Calculated properties

Within vdW-DF3-opt2, CdI2-type SiS2 (P-3m1) is found to have an E_form of -0.6 eV per atom. As measured, SiS2 (Ibam) has a formation enthalpy of -250 kJ/mol, or -0.88 eV/atom (298 K, thermochemical tables).
Within r2SCAN+U, Hg2Co3O8 (P-1) is found to have a density of states effective mass for electrons of 3.5 m_e, a N_c at 300 K of 1.7e+20 per cm³, a gap to the next-higher conduction band in the same spin channel of 0.29 eV, an exchange splitting between the conduction band minima of the two spin channels of 0.03 eV, an effective mass of holes of 2.9 m_e and a density-of-states mass m_d* for holes of 3.2 m_e.
amorphous In17Sb13Se70 was studied in r2SCAN+rVV10, where its mass per unit volume equals 5.121 g/cm³, its E-modulus equals 21.276 GPa, its bond length (mean) equals 2.632 Å and its formation energy equals -0.265 eV per atom.
Within r2SCAN, B6Na2O11Zn (No. 15) is found to have an rms vibrational amplitude of sodium along a single axis at T = 0 K of 0.069 Å, an rms vibrational amplitude of zinc along a single axis at T = 0 K of 0.052 Å, an rms vibrational amplitude of boron along a single axis at T = 0 K of 0.054 Å and an rms vibrational amplitude of oxygen along a single axis at T = 0 K of 0.060 Å.